Crystal; Symmetry; Case; Functional; Remark; Result; expt.
Cd3SSeTe; P63mc, No. 186; point defect Br_S, site fraction 1/6; SG4; -; theoretical gap between the highest occupied and lowest unoccupied levels 0.000 eV; -
cinnabar-type HgSe; P3221, No. 154; -; r2SCAN and r2SCAN+rVV10; -; "ordinary refractive index 3.049; refractive index nc (E ∥ c) 3.430"; HgSe (F-43m): refractive index 3.46 (at 589 nm)
C4Cl4S3; P-1, No. 2; -; r2SCAN+D3(BJ); -; electron effective mass 2.18 m₀; -
FSeY; P21/m, No. 11; (100) surface, outermost layer F, subsurface Y, from the bulk band edges; HSE06; -; conduction band minimum below the vacuum level 3.15 eV; -
AgP2S6Y; P-31c, No. 163; -; r2SCAN+rVV10; -; "root-mean-square displacement of silver along the c axis at 298 K 0.411 Å; r.m.s. amplitude of thermal vibration of Ag transverse to the c-axis at T = 298 K 0.206 Å; root-mean-square displacement of yttrium along the c axis at 298 K 0.138 Å; r.m.s. amplitude of thermal vibration of Y transverse to the c-axis at T = 298 K 0.104 Å; root-mean-square displacement of phosphorus along the c axis at 298 K 0.119 Å; r.m.s. amplitude of thermal vibration of P transverse to the c-axis at T = 298 K 0.103 Å"; -
Ga4SnSb2Se; I-42m; C on Sb's site; DD-RSH-CAM; -; "E(0/-) - E_VBM 0.02 eV; E_CBM - E(0/-) 0.73 eV"; -
Hf4NbPd3; P4/mmm; -; r2SCAN; -; "plasma frequency 4.39 eV; rms electron group velocity at EF 3.78 ×10⁵ m/s; ρ0 × λ 10.4 ×10⁻¹⁶ Ω m²; ħω_p,min 3.05 eV; ωp,max 4.93 eV; resistivity × MFP along the best axis 8.34 ×10⁻¹⁶ Ω m²"; -
NPY10; P2/m, No. 10; (001) biaxial strain, ε = +2%; HSE06; -; "density of states N(E) averaged over approximately EF ± 0.4 eV 1.023 states/eV per atom; E_strain 8.802 meV per atom; avg. in-plane stress (+ = tension) 2.247 GPa"; -
BiI6K2Rb; R3, No. 146; point defect Sr_K (site 1 of 2), site fraction 1/8; PBEsol; -; "total spin moment ms of the cell 1 μ_B; largest local spin magnetic moment μ_spin 0.142 μ_B"; -
IrPd8Pt2; C2/m, No. 12; -; r2SCAN; -; "average atomic basin volume of iridium from Bader analysis 16.3 Å^3; average atomic basin volume of palladium from Bader analysis 14.3 Å^3; average atomic basin volume of platinum from Bader analysis 16.6 Å^3"; -
Ba2Ga3Rh2; C2/m, No. 12; -; r2SCAN; -; "lightness (L*) 75; a* value 0.00; b* (CIELAB color) 3; chroma C* 3"; -
Ce2Ni7P4; Pmn21, No. 31; -; r2SCAN; -; "real part of the dielectric constant at a wavelength of 633 nm 0.08; Im(ε) at 633 nm 18"; -
MgAl2Te2Se2; C2; -; r2SCAN+rVV10 and r2SCAN; signs depend on the cell's orientation; "piezoelectric charge coefficient d14 0.2 pC/N; piezoelectric charge coefficient d16 4.7 pC/N; piezoelectric charge coefficient d21 4.4 pC/N; piezoelectric charge coefficient d22 -2.1 pC/N; piezoelectric charge coefficient d23 -2.5 pC/N; piezoelectric charge coefficient d25 2.8 pC/N"; -
Br4KMn; P-1, No. 2; -; r2SCAN+U+rVV10; -; "E_above_hull 67 meV per atom; ρ_calc 3.81 g cm⁻³"; -
HfN4Y3; C2/m, No. 12; spin-orbit: if heavy; Ziman's formula (on r2SCAN's electron-phonon coupling, with PBEsol's spin-orbit correction); -; phonon-limited TCR at 300 K (r2SCAN, including any SOC correction) 0.476 % per K; -
zircon GeO4Th; -; n-type carriers; r2SCAN + spin-orbit coupling; -; "Seebeck coefficient α for a doping density of 1e+18/cm³ at 900 K -564 μV/K; Seebeck coefficient α for a doping density of 1e+19/cm³ at 900 K -366 μV/K; Seebeck coefficient α for a doping density of 1e+20/cm³ at 900 K -181 μV/K; Seebeck coefficient α for a doping density of 1e+21/cm³ at 900 K -56 μV/K"; -
BaCuO2; P4/mmm; -; r2SCAN+U; -; "E_above_hull 65 meV per atom; ρ_calc 6.38 g cm⁻³"; -
Al3Pd2U; P6/mmm, No. 191; (11-21) surface; r2SCAN; -; E_surf 1.67 J/m2; -
1T-NbS2; P-3m1, No. 164; [1-100] axis strained uniaxially by -1.2%; r2SCAN+D3(BJ); -; "a 3.338 Å; c lattice constant 5.876 Å; ρ_calc 4.566 g cm⁻³; average nearest-neighbor distance ⟨dNN⟩ 2.465 Å; shortest S–neighbor distance in the first coordination shell 2.465 Å; maximum first-shell bond length around sulfur 2.470 Å"; "NbS2 (P-3m1): a = 3.42, c = 5.938 Å (film, 293 K, synchrotron powder XRD); unstrained NbS2 (phase not stated): density 4.4 g/cm³"
BaLa3Ru; Pmmm, No. 47; 99Ru Mössbauer spectrum; r2SCAN; -; "Ru isomer shift relative to Ru metal 0.43 mm/s; Mössbauer quadrupole coupling of ruthenium 0.23 mm/s; Vzz(Ru) 2.95 ×10²¹ V/m²; asymmetry parameter η of the Ru EFG tensor 0.64"; -
MgPtZr; Pnma, No. 62; -; r2SCAN; -; "400–700 nm absorption cross section per volume of a sphere in water in the small-particle limit 18 μm²/μm³; 700–1350 nm absorption cross section per volume of a sphere in water in the small-particle limit 6.9 μm²/μm³"; -
AlMnPt2; P4/mmm, No. 123; -; r2SCAN; -; "5d orbital population per Pt atom (occupied states) 9.0; normalized first moment of the occupied Pt 5d projected density of states about EF -4.25 eV; 3d orbital population per Mn atom (occupied states) 5.5; normalized first moment of the occupied Mn 3d projected density of states about EF -3.32 eV; 3p orbital population per Al atom (occupied states) 2.3; normalized first moment of the occupied Al 3p projected density of states about EF -4.92 eV"; -
Sc4Pd2ZnIn; R-3m; -; r2SCAN; -; volume per atom 19.1 Å³/atom; -
LaPt3Sn; I4mm, No. 107; 119Sn Mössbauer spectrum; r2SCAN; -; "isomer shift (IS) at the Sn site relative to CaSnO3 or SnO2 1.61 mm/s; Sn quadrupole splitting 0.99 mm/s; Vzz(Sn) -11.9 ×10²¹ V/m²; asymmetry parameter η of the Sn EFG tensor 0.00"; -